First-principles data

At the r2SCAN level, SrTi2As2O (P4/mmm, no. 123) shows a maximum integrated spin magnetization within an atomic sphere of 0.41 μB.
According to PBEsol, CuAgHgSnS4 (I-4, no. 82) has a ΔEf of -0.30 eV per atom.
According to r2SCAN, La2Rh3Cu (R-3m, no. 166) has a ΔEf of -0.64 eV per atom.
At the PBEsol+DMFT at 600 K with a fixed double counting, paramagnetic level, Co10SnB3 (Fm-3m, no. 225) shows a paramagnetic DMFT band gap of 0.0 eV, an effective mass enhancement from dynamical mean-field theory of 1.97, a Sommerfeld constant per formula unit calculated within DMFT of 163.3 mJ/(mol K²), a maximum root-mean-square z component of the instantaneous local moment in DMFT of 1.56 μB and a largest long-time local moment (z component, paramagnetic DMFT) of 0.65 μB.
At the rMGGAC level, C2H6Zn (P21/c, no. 14) (under 4 GPa) shows a conduction-band effective mass of 0.88 m_0.
According to r²SCAN with HSE06 band edges, Si(001) covered by ReSi, with interfacial Au (remark: this method failed its lab check) has an electron Schottky barrier of 0.58 eV and a hole Schottky barrier of 0.54 eV.
According to r2SCAN, Pd6AuSn2 (C2/m, no. 12) has a Re(ε) at 633 nm of -8.1 and an imaginary permittivity ε″ at 633 nm of 12.
According to r²SCAN+U and HSE06, Sr3CoRuO6 (C2/c) has a highest polar LO phonon frequency of 667 cm⁻¹.
According to HSE06, Ba2YCr3O7 (Pmmm, no. 47) has a maximum magnitude of the atomic-sphere moment μ(Cr) of 2.84 μB.
According to r²SCAN0, chalcopyrite copper indium ditelluride has a calculated min. direct gap of 1.844 eV. Measurements on it find a band gap of 1.06 eV.
At the r2SCAN level, Cd5S4Se (I4/m, no. 87) shows a lattice parameter along the a axis of 8.705 Å, a unit-cell edge length c of 5.512 Å, a crystal density of 6.117 g/cc, a mean distance to the closest neighbouring atom of 2.700 Å, a d_min(S–first shell) of 2.686 Å and a longest S bond length in the first coordination shell of 2.765 Å.
At the r2SCAN level, YbRe3O12 (P63/m, no. 176) shows an elastic stiffness C11 of 34.4 GPa, an elastic stiffness C12 of 19.6 GPa, an elastic stiffness C13 of 23.2 GPa, an elastic stiffness C33 of 66.8 GPa and an elastic stiffness C44 of 8.4 GPa.
At the r2SCAN level, Au4Pb3 (Cmcm, no. 63) shows a modulus of elasticity in shear of 12 GPa and a Young modulus of 34 GPa.
According to r²SCAN+U, sodium cuprate(III) (P21/c, no. 14) has a modulus of elasticity in shear of 45 GPa and a Young modulus of 112 GPa.
At the r2SCAN level, MgGa2SnN4 (I-4, no. 82) shows a net magnetic moment μ of 0.00 μB per atom.
According to r2SCAN, tribarium silicate (I4/mcm, no. 140) has a mean Bader atomic volume of barium of 23.1 Å^3, a mean Bader atomic volume of silicon of 2.8 Å^3 and a mean Bader atomic volume of oxygen of 15.6 Å^3.
At the r2SCAN level, ScMgNi4 (F-43m, no. 216) shows an absorption cross section per particle volume (C_abs/V) for a small sphere immersed in water, 400 to 700 nm of 20 μm²/μm³ and an absorption cross section per particle volume (C_abs/V) for a small sphere immersed in water, 700 to 1350 nm of 3.8 μm²/μm³.
At the HSE06 level, Rb2NaI3 (Immm, no. 71) shows a calculated minimum direct band gap of 4.63 eV, a calculated band gap in the presence of spin-orbit coupling of 4.31 eV and a calculated min. direct gap (incl. SOC) of 4.31 eV.
At the r²SCAN+rVV10 level, V(110) on TaN-ended Ta2N(−12−11) (ε-Fe2N structure) (remark: this method failed its lab check) shows an interfacial cleavage energy of 4.74 J/m², a work of adhesion (capped at twice the metal surface energy) of 4.74 J/m² and a wetting angle of 52 degrees.
According to HSE06 + spin-orbit coupling, electrons in Mg2SnSiN4 (I-42m) has a Seebeck coefficient S at T = 600 K and doping concentration 1e+18 cm⁻³ of -414 uV/K, a Seebeck coefficient S at T = 600 K and doping concentration 1e+19 cm⁻³ of -223 uV/K and a Seebeck coefficient S at T = 600 K and doping concentration 1e+20 cm⁻³ of -76 uV/K.
According to r2SCAN, Sc6RhCu5 (Cmmm, no. 65) has a Re(ε) at 633 nm of -3.6 and an imaginary permittivity ε″ at 633 nm of 7.3.
At the HSE06 level, MgGa2 (P6/mmm, no. 191) shows a min. optical phonon freq. at Γ (imag. as negative) of 53.38 cm⁻¹.
At the r2SCAN level, ZrFePd6 (P4/mmm) shows an average interband ε₂ between 800 and 2500 nm of 30.
According to r2SCAN, Ca3CuIrO6 (C2/c, no. 15) (300 K) has an a-axis lattice thermal conductivity of 3.6 W/mK, a lattice thermal conductivity along the b axis of 2.1 W/mK and a c-axis phonon thermal conductivity kph of 3.6 W/mK.
At the r2SCAN level, K2Zn(SO4)2·6H2O (P21/c) shows an electron occupation of the 3p subshell per sulfur atom of 1.2, an occupied S 3p band centre relative to the VBM of -5.60 eV, an electron occupation of the 2p subshell per oxygen atom of 5.0 and an occupied O 2p band centre relative to the VBM of -2.98 eV.
At the r²SCAN+U level, the iron orthotantalate (011) surface (P2/c, no. 13) (terminated by O over Fe) shows an energy of the lowest unoccupied surface state below the CBM of 0.28 eV and a scalar surface stress ½ Tr f (positive if tensile) of 0.3 N/m.
At the HSE06 level, substitutional Ga on the Si site next to substitutional C on the Si site in low quartz (silicon dioxide) shows a pairing energy (energy released on pairing) for EF = Ev + Eg/2 of 0.51 eV and a pairing energy (energy released on pairing) for neutral pair from neutral constituents of 1.23 eV.
According to SCAN, B2 CoAl (Pm-3m) has a N(E) within ~0.4 eV of EF of 0.448 states/eV per atom.
At the r²SCAN and PBEsol+U level, Ca2MnAs2 (Cmc21) shows a static dielectric constant ε0 of 15.9.
According to r²SCAN+rVV10, BaScP (P4/nmm) has a calculated electronic band gap of a single layer of 0.00 eV.
According to optB88-vdW, CdCuOS (P4/nmm, no. 129) has a N(E) within ~0.2 eV of EF of 0.351 states/eV per atom.
At the r2SCAN level, BaAl2GeS6 (P1) (at 600 K) shows an a-axis κph within one 100 nm crystallite of 0.55 W/mK, a b-axis κph within one 100 nm crystallite of 0.55 W/mK and a grain-interior phonon thermal conductivity parallel to c at 100 nm grain size of 0.58 W/mK.